{"compound": "Hf₂GaN", "space_group": "R3m", "method": "DFT (r2SCAN)", "volume per atom [Å3/atom]": 15.4}
{"compound": "In₂At₃", "space_group": "I4₁/amd", "method": "DFT-PBEsol", "volume per atom [Å3/atom]": 38.4}
{"compound": "Ti₄In₃", "space_group": "P6/mmm", "method": "hybrid DFT (HSE06)", "volume per atom [Å3/atom]": 18.9}
{"compound": "B₅N₂SbPAs", "space_group": "Cm", "method": "DFT (r2SCAN)", "volume per atom [Å3/atom]": 10.6}
{"compound": "Sc₄HfN₄", "space_group": "R3̄m", "method": "DFT (r2SCAN)", "volume per atom [Å3/atom]": 12.9}
{"compound": "Ta3NbNi2", "space_group": "Fmm2", "method": "DFT-PBEsol", "volume per atom [Å3/atom]": 15.2}
{"compound": "Ta₀.₅Ti₁.₅AlC", "space_group": "P6₃/mmc", "system": "configurationally random alloy", "method": "DFT (r2SCAN)", "volume per atom [Å3/atom]": 13.9}
{"compound": "Bi₄Mg(P₂O₇)₄", "space_group": "P1", "method": "DFT (r2SCAN)", "volume per atom [Å3/atom]": 14.4}
{"compound": "Ca₅Al₆O₁₄", "space_group": "Cmc2₁", "method": "DFT (r2SCAN)", "volume per atom [Å3/atom]": 12.7, "expt.": "volume = 12.70 Å³/atom (diffraction)"}
{"compound": "HfZr₂Pd₄Ge₂Si₂", "space_group": "Immm", "method": "DFT-PBEsol", "volume per atom [Å3/atom]": 16.1}
{"compound": "LiNi3W4O16", "space_group": "P-1", "method": "r²SCAN+U", "volume per atom [Å3/atom]": 10.6}
{"compound": "HfTiIr₆", "space_group": "P4/mmm", "method": "DFT (r2SCAN)", "volume per atom [Å3/atom]": 14.8}
{"compound": "TaNbWMo", "space_group": "F4̄3m", "method": "DFT (LDA)", "volume per atom [Å3/atom]": 16.0}
{"compound": "C₈H₁₅FN₆O₄S", "space_group": "P1̄", "method": "r²SCAN+rVV10", "volume per atom [Å3/atom]": 9.2}
{"compound": "otavite (CdCO₃)", "method": "PBE+D3", "volume per atom [Å3/atom]": 11.7, "expt.": "volume = 11.39 Å³/atom (diffraction)"}
{"compound": "Li₂IrF₆", "space_group": "P4₂/mnm", "method": "DFT (r2SCAN)", "volume per atom [Å3/atom]": 10.8}
{"compound": "Ga₄SiC₄", "space_group": "P6₃mc", "method": "MACE-MPA-0 (machine-learned potential)", "volume per atom [Å3/atom]": 12.1}
{"compound": "Y₂Se", "space_group": "P3̄m1", "method": "r²SCAN+rVV10", "volume per atom [Å3/atom]": 27.7}
{"compound": "Ti₂AlSb₃", "space_group": "P4̄m2", "method": "MACE-MPA-0 (machine-learned potential)", "volume per atom [Å3/atom]": 20.5}
{"compound": "C₂₆H₁₈N₄Ni", "space_group": "Cmc2₁", "system": "at p = 1 GPa", "method": "rVV10", "volume per atom [Å3/atom]": 8.7, "expt.": "C26H18N4Ni (Cmc21) at ambient pressure: volume = 9.38 Å³/atom (150 K, diffraction)"}
{"compound": "Hg₃MgSTe₃", "space_group": "R3m", "method": "SG4", "volume per atom [Å3/atom]": 31.9}
{"compound": "Sc₄Bi₃Te", "space_group": "Cmmm", "method": "r²SCAN+SOC", "volume per atom [Å3/atom]": 26.6}
{"compound": "Ca₂Pd₄Zn₃", "space_group": "Cmce", "method": "DFT (r2SCAN)", "volume per atom [Å3/atom]": 17.7}
{"compound": "Cu₂ICl₃", "space_group": "Pm", "method": "r²SCAN+rVV10", "volume per atom [Å3/atom]": 24.1}